Computed values

## Fe4ZnB4 [P-4m2]
DFT (r2SCAN) results
shear modulus: 135.8 GPa
Young modulus: 329 GPa

## Rb3Y2CrO6 [C2/m]
DFT (r2SCAN) results
remark: the magnetic order is undecided
largest atom-resolved magnetic moment: 2.53 Bohr magnetons
magnetization: 0.19 T
energy gain of the FM state over the most stable alternative spin configuration: 0.0 meV per magnetic atom

## VMoC [I4̄m2]
DFT-PBE results
electronic density of states near the Fermi level (within about 0.2 eV): 0.749 states/eV per atom

## Na2TlInF6 [Pc]
DFT (r2SCAN) results
E_f: -2.73 eV atom⁻¹

## TlPdNb2O8 [P-1]
DFT (r2SCAN) results
E_f: -1.88 eV atom⁻¹

## Ca₃S₂F₂ [R3̄m]
DFT-PBEsol results
density ρ: 2.86 g cm⁻³

## LiIrP2 [P63/mmc]
DFT (r2SCAN) results
density ρ: 7.85 g cm⁻³
signed distance to the hull of all other phases (positive above): 211 meV/atom
cohesion energy: 4.51 eV atom⁻¹

## ZrPtGe [F-43m]
PET-OMAD results
temperature derivative of pressure at constant volume and 300 K from a machine-learned interatomic potential: 3.20 MPa/K

## NaTlSe₂ [R3̄m]
DFT-PBEsol results
compression modulus: 37 GPa

## BeAl2Rh3 [P-3m1]
DFT-PBEsol results
cell volume per atom: 12.3 Å³ per atom

## SnH2 [I4/mmm]
DFT-PBEsol results
electronic density of states near the Fermi level (within about 0.2 eV): 0.223 states/eV per atom
avg. Fermi velocity v_F: 10.85 10⁵ m/s

## fluorite calcium fluoride
PBEsol+D3 results
cell volume per atom: 13.2 Å³ per atom
measured: volume 13.50 Å³/atom (100 K, diffraction)

## TiMoC [P3m1]
MACE-MPA-0 (machine-learned potential) results
C44: 39.99 GPa
Hill-averaged Poisson ratio: 0.365
polycrystalline longitudinal elastic wave velocity v_l: 7.319 km/s
transverse sound velocity v_t of the polycrystalline aggregate: 3.372 km/s
θ_D from the mean sound velocity: 489.7 K

## lizardite-type Co₃Si₂O₅(OH)₄ [P31m]
r2SCAN+U+rVV10 results
density ρ: 3.55 g cm⁻³
signed distance to the hull of all other phases (positive above): -7 meV/atom

## thallium(I) telluride (Tl₂Te) [Immm]
DFT (r2SCAN) results
computed band-gap energy: 0.00 eV

## SmPt2In7 [I4/mmm]
DFT (r2SCAN) results
remark: 4f moments left out
magnetic moment per atom: 0.00 μB per atom

## β-rhenium tetrachloride
DFT (r2SCAN) results
cell volume per atom: 26.1 Å³ per atom

## PdAg₂Sn [Fm3̄m]
LAK results
cell volume per atom: 19.6 Å³ per atom

## K₂Cu₃S₃ [P6̄2m]
r2SCAN+rVV10 results
minimum ħω_p over polarizations: 0.12 eV
solar absorptance of a flat surface: 64 %
LSPR quality factor −ε′/ε″ (λ = 633 nm): 0.00
R at 633 nm: 5 %

## cubic perovskite calcium titanate
WC results
computed lowest direct band-gap energy E_dir: 2.295 eV
measured: CaTiO3 (orthorhombic perovskite, Pnma): smallest direct gap 3.5 eV (Gamma-Gamma, approximate)

## MnPaF₆ [Fm3̄m]
r2SCAN+U results
density ρ: 4.14 g cm⁻³
signed distance to the hull of all other phases (positive above): 33 meV/atom

## AgTeS [P2₁3]
DFT (r2SCAN) results
solar absorptance of a flat surface: 59 %
T_vis (daylight, 200 nm thick film): 1 %

## Rb₂TlLuF₆ [Pc]
hybrid DFT (HSE06) results
E_f: -3.20 eV atom⁻¹

## CoGeB₂O₆ [R3̄]
the learned potential PET-OMATPES, at its own relaxed structure and not DFT's results
V (MLIP-relaxed): 8.67 Å³ per atom
formation energy ΔE_f predicted by a machine-learned interatomic potential (MLIP) for its own relaxed structure: -2.060 eV atom⁻¹
energy above hull after MLIP-only relaxation: 17 meV/atom

## HfSnO₄ [Pnc2]
hybrid DFT (HSE06) results
cell volume per atom: 12.1 Å³ per atom

## Cs2GeRnF6 [I4/mmm]
r2SCAN+rVV10 results
E_f: -2.74 eV atom⁻¹

## Li2NiIO6 [R3]
r2SCAN+U results
remark: the magnetic order is undecided
largest atom-resolved magnetic moment: 0.99 Bohr magnetons
magnetization: 0.11 T
energy gain of the FM state over the most stable alternative spin configuration: 1 meV per magnetic atom

## Bi₄SnSe₇ [P3̄m1]
r2SCAN+rVV10 results
E_f: -0.44 eV atom⁻¹

## GdRuPO [P4/nmm]
DFT-PBE results
largest atom-resolved magnetic moment: 6.77 Bohr magnetons
magnetization: 0.00 T
magnitude of the spin polarisation P at the Fermi energy: 0.0 %
energy gain of the FM state over the most stable alternative spin configuration: -9 meV per magnetic atom

## GaBAsSb [R3m], +1.6% biaxial strain in the (0001) plane
HSE06@PBE results
computed band-gap energy: 1.25 eV

## BaPb2S3 [C2/m]
r2SCAN+rVV10 results
conduction-band density of states effective mass: 0.78 m₀
lightest principal electron mass: 0.19 m₀
heaviest principal electron mass: 5.32 m₀
energy of the next band above the CBM at the same k-point, relative to the CBM: 0.86 eV
valence-band DOS effective mass: 0.84 m₀
lowest hole effective mass in any crystal direction: 0.23 m₀

## MgCdZnTe₃ [P3m1]
PET-OMAD-S (machine-learned potential) results
lowest optical phonon frequency at Γ (imaginary shown as negative): 30.98 cm⁻¹